Within r2SCAN meta-GGA, the (041) surface of GdFeNi2Cu2 (Cmmm) is found to have a surface formation energy of 1.78 J/m^2. Within r2SCAN meta-GGA, orthorhombic MnBPO (Pmc2₁) is found to have a worst-axis resistivity scaling figure of merit ρ_0 × λ of 290 ×10⁻¹⁶ Ω m². Within r²SCAN+SOC, monoclinic SrAg₂GaF₈ (P2/m) is found to have a MAE of 0.076 meV per magnetic atom and a spin-only saturation magnetization μ₀M_s of 0.07 T. Within r²SCAN+rVV10, monoclinic In₅As₃S₃ (Cm) is found to have a density ρ of 4.92 g/cc, a decomposition energy (negative if stable) of 38 meV/atom and a cohesive energy of 3.39 eV/atom. Within rev-vdW-DF2, orthorhombic PrLuSe₃ (Cmcm) is found to have an a-axis length of 4.025 Å, a lattice constant b of 13.028 Å and a c lattice constant of 9.940 Å. Experiment gives it a = 4.005, b = 12.996, c = 9.865 Å (193 K, diffraction, on the paper's own axes). Within r²SCAN+SOC, orthorhombic KLi₂BO₃ (Pnma) is found to have a valence-band spin splitting Δ_v of 0.00 meV, a valence-band spin-splitting coefficient α of 0.00 eV Å, a CB spin splitting of 0.00 meV and a linear spin-splitting coefficient of the conduction band of 0.00 eV Å. A neutral Cs-site vacancy (V_Cs) in orthorhombic CsMnO₄ (Pnma) (at the Cs-rich extreme) was studied in r2SCAN meta-GGA, where its E_f (unrelaxed) equals 6.92 eV and its change in total magnetic moment equals 1 μB. Within DFT (PBEsol), orthorhombic AlInGa₂As₃Sb (Amm2) (under biaxial strain of +1.5% in the (001) plane) is found to have a softest optical mode frequency at q = 0 (negative if unstable) of 27.85 cm^-1. orthorhombic ScHf₄Ti (Amm2) (under biaxial strain of -2.4% in the (100) plane) was studied in r2SCAN meta-GGA, where its softest optical mode frequency at q = 0 (negative if unstable) equals 89.21 cm^-1. A free-standing 2D crystal of monoclinic Sb₆S₄Te₅ (Cm) (2-layer) was studied in r²SCAN+D3(BJ), where its energy of cleavage equals 0.30 J/m^2. Within r²SCAN+rVV10, rhombohedral Rb₃La₃NpSe₈ (R3̄m) is found to have an average Bader charge of Rb of 0.80 e, an average Bader charge of La of 1.86 e, an average Bader charge of Np of 1.93 e and an average Bader charge of Se of -1.24 e. InPS4 (I-4) (on the r2SCAN structure) was studied in evGW0, where its calculated direct band gap equals 4.32 eV. Experimentally, it has a band gap of 3.44 eV. P-3m1 Er2O2Se(0001) on P63/mmc MoSe2(0001) was studied in r²SCAN+rVV10 with HSE06 band edges (remark: 4f levels left out), where its hole barrier from Er₂O₂Se into MoSe₂ equals 0.63 eV and its electron barrier from MoSe₂ into Er₂O₂Se equals 2.20 eV. Within r²SCAN+SOC, holes in Ba3SeS2 (Immm) is found to have a maximum PF/τ at 300 K of 24 ×10¹⁰ W/(m K² s), a maximum PF/τ at 600 K of 49 ×10¹⁰ W/(m K² s) and a maximum PF/τ at 900 K of 66 ×10¹⁰ W/(m K² s). orthorhombic Ag₃TeSe₄ (Imma) was studied in DFT (PBEsol), where its density of states within about 0.4 eV of the Fermi energy equals 0.431 states/eV per atom and its energy relative to the C2/m ordering with 42% unlike pairs equals -7.960 meV/atom. Within DFT (PBEsol), orthorhombic Mg₃RhGa₂ (Immm) (-2% uniaxial strain parallel to [100]) is found to have a softest optical mode frequency at q = 0 (negative if unstable) of 72.32 cm^-1.